DD-r²SCANH run on tetragonal rutile SnO2, Na atom occupying a Sn lattice site, 12.5% Na finished: calculated gap between filled and empty levels = 0.983 eV, net spin moment of the cell = 3 μB, largest spin moment on one atom = 0.520 μB
r²SCAN+rVV10 run on cubic K2O(110) covered by cubic LuNiSb(110) finished: work of separation = 2.08 J/m², shortest distance across = 2.05 Å, interface dipole = 3.56 eV
N12 run on BaMg2As2O8 (R-3, no. 148), W atom occupying an As lattice site, 1 in 8 finished: net spin moment of the cell = 0.927 μB, largest spin moment on one atom = 0.609 μB
r²SCAN+U run on NiMnSbO6 (P-31c, no. 163) finished: field gradient Vzz (Ni) = 0.26 ×10²¹ V/m², field gradient's asymmetry (Ni) = 0.00, quadrupole coupling size (Ni) = 1.01 MHz, highest NQR line (Ni) = 0.504 MHz, field gradient Vzz (Mn) = 0.99 ×10²¹ V/m², field gradient's asymmetry (Mn) = 0.00
r²SCAN run on Co2GeP (P21/c, no. 14) finished: states at the Fermi level = 0.17 per eV per atom
r²SCAN+rVV10 run on K2LiVSe4 (Fddd, no. 70) finished: distance to the next valence band = 0.00 eV
r²SCAN+rVV10 shifted to the HSE06 gap run on Na3PaGe2Te6 (C2/m, no. 12) finished: calculated onset above band gap = 0.26 eV, onset of direct absorption at 10 per μm = 2.14 eV, direct absorption at 589 nm = 7.0 per μm, efficiency of an ideal solar cell 0.5 μm thick by direct absorption = 22.0 %
r²SCAN run on CsIOF4 (Pnma, no. 62) finished: elastic constant (C44) = 4.7 GPa, elastic constant (C55) = 5.7 GPa, elastic constant (C66) = 9.9 GPa
r²SCAN+rVV10 run on ScAl2B6 (P6/mmm) finished: bulk modulus = 198 GPa
r²SCAN+rVV10 run on C6H16Cl6N4O4Re (P-1) finished: field gradient Vzz (Re) = 5.95 ×10²¹ V/m², field gradient's asymmetry (Re) = 0.73, quadrupole coupling size (Re) = 279 MHz, highest NQR line (Re) = 77.2 MHz
r²SCAN with spin–orbit coupling run on C3H5N3O2 (Pna21, no. 33) finished: valence spin splitting = 0.00 meV, conduction spin splitting = 0.00 meV
r²SCAN run on NaGeSbO5 (C2/c, no. 15) finished: volume = 12.3 Å³/atom; vs measured: volume 12.40 Å³/atom (diffraction)
HLE17 run on B4BiAsSb2 (Amm2, no. 38), +0.8% biaxial strain in the (001) plane finished: onset of strong absorption (10 per μm) = 2.452 eV, reflectance at 589 nm = 35.72 %, refractive index at 589 nm = 3.963, extinction coefficient at 589 nm = 0.163, refractive index at 193 nm = 1.726, extinction coefficient at 193 nm = 3.102
r²SCAN+D3(BJ) run on LuScS2BrCl (Pmm2) finished: lattice constant a = 3.798 Å, lattice constant b = 5.175 Å, lattice constant c = 7.738 Å, density = 4.361 g/cm³, mean distance to the nearest neighbour = 2.596 Å
r²SCAN run on La3Ag2Al (P-3m1) finished: net moment = 0.05 μB/atom
r²SCAN+U run on Ra3MnSn2O9 (P-3m1, no. 164) finished: distance to the next valence band of its spin = 0.00 eV
r²SCAN+rVV10 run on NaOsCl6 (P42/m, no. 84) finished: largest spin moment within a sphere = 1.63 μB, best other order less best altermagnet = -20 meV per magnetic atom
r²SCAN+rVV10 run on ordered Rb1.5K0.5NaBi (P3m1, no. 156) finished: vibrational free energy (50 K) = 12 meV/atom, vibrational free energy (100 K) = 2 meV/atom, vibrational free energy (200 K) = -34 meV/atom, vibrational free energy (298 K) = -82 meV/atom, vibrational free energy (600 K) = -274 meV/atom, vibrational free energy (1000 K) = -589 meV/atom
WC run on SrAgAsO4 (Cmcm, no. 63) finished: energy of formation = -1.65 eV/atom
r²SCAN run on NbPd2Pt3 (P21/m, no. 11) finished: elastic constant (C44) = 121 GPa, elastic constant (C55) = 67.0 GPa, elastic constant (C66) = 129 GPa, elastic constant (C15) = -0.9 GPa, elastic constant (C25) = -1.7 GPa, elastic constant (C35) = 1.0 GPa
r²SCAN+rVV10 run on In2Pa2Se5 (Cmce) finished: nearest neighbours (Pa–Se) = 2.87 Å, nearest neighbours (In–Se) = 3.18 Å
HSE06 run on Cs2ZnTiSe4 (Fddd) finished: calculated band gap = 2.93 eV
r²SCAN run on natrolite (Na2Al2Si3O10·2H2O), (100) surface, half a layer of O termination above SiOH, half a layer of O and O finished: calculated gap at face = 4.20 eV
r²SCAN run on ZnSiAsP (Cc, no. 9) finished: highest phonon frequency = 495 cm-1, highest longitudinal phonon frequency at gamma = 495 cm-1, mean phonon frequency = 251 cm-1, Debye temperature of the mean phonon frequency = 482 K, widest phonon gap = 50 cm-1, zero point energy = 46.7 meV/atom